Computed values

1. rhombohedral Ta₂InC (R3m, No. 160): hybrid DFT (HSE06) mean atomic volume 15 Å³/atom
2. Ta3Co (P4/mmm), no spin: DFT (r2SCAN) mean atomic volume 16 Å³/atom
3. orthorhombic La₃SbO₇ (Cmcm, No. 63): DFT (r2SCAN) mean atomic volume 15 Å³/atom
4. tetragonal Nb₃Au (P4/mmm, No. 123): DFT (r2SCAN) mean atomic volume 18 Å³/atom [experiment: Nb3Au (Pm-3n): volume = 17.73 Å³/atom (diffraction)]
5. monoclinic Sc₂Ge₂Te₇ (C2/m, No. 12): DFT (r2SCAN) mean atomic volume 35 Å³/atom
6. monoclinic KCuCl₄ (P2₁/c, No. 14): r2SCAN+rVV10 mean atomic volume 25 Å³/atom
7. trigonal LiBaAsF₆ (P312, No. 149): DFT (r2SCAN) mean atomic volume 16 Å³/atom
8. tetragonal Sn₂SbSe (P4/mmm, No. 123): r2SCAN+rVV10 mean atomic volume 28 Å³/atom
9. tetragonal AuCrF₃ (P4mm, No. 99): r2SCAN+U mean atomic volume 15 Å³/atom
10. orthorhombic Al₂S₂Se (Imm2, No. 44): DFT-PBEsol mean atomic volume 22 Å³/atom
11. orthorhombic EuBeH₄ (Pnma, No. 62): DFT (r2SCAN) mean atomic volume 10 Å³/atom
12. monoclinic Li₂GeO₃ (lithium metagermanate) (Cc, No. 9): MACE-MPA-0+D3(BJ) (machine-learned potential) mean atomic volume 11 Å³/atom [experiment: Li2GeO3 (Cmc21): volume = 10.66 Å³/atom (diffraction)]
13. Tl2BaO2 (R-3m): r2SCAN+rVV10 mean atomic volume 22 Å³/atom
14. orthorhombic Co₆PdNi₅ (Immm, No. 71): EAM (force field) mean atomic volume 11 Å³/atom
15. LaNiCuGa (R3m): DFT (r2SCAN) mean atomic volume 19 Å³/atom
16. orthorhombic La₇AsP₅ (Cmcm, No. 63): r2SCAN+rVV10 mean atomic volume 29 Å³/atom
17. trigonal PtZrSnSe₆ (P312, No. 149): r2SCAN+rVV10 mean atomic volume 26 Å³/atom
18. orthorhombic strontium bismuth niobate: revTPSS mean atomic volume 14 Å³/atom [experiment: volume = 13.53 Å³/atom (diffraction)]
19. trigonal Hf₅Ta₂TlPbB₁₀ (P3m1, No. 156): DFT (r2SCAN) mean atomic volume 13 Å³/atom
20. trigonal WHfSe₃Te (P3m1, No. 156): r2SCAN+rVV10 mean atomic volume 24 Å³/atom
21. alpha-ThC2 (C2/c): DFT (r2SCAN) mean atomic volume 16 Å³/atom [experiment: volume = 14.69 Å³/atom (diffraction)]
22. Nb5Ga2Ge (I4/mcm): DFT (r2SCAN) mean atomic volume 17 Å³/atom
23. HgZn2Al2 (Immm): optB86b-vdW mean atomic volume 17 Å³/atom
24. monoclinic ZrSnS₂Se₂ (C2/m, No. 12): rVV10 mean atomic volume 25 Å³/atom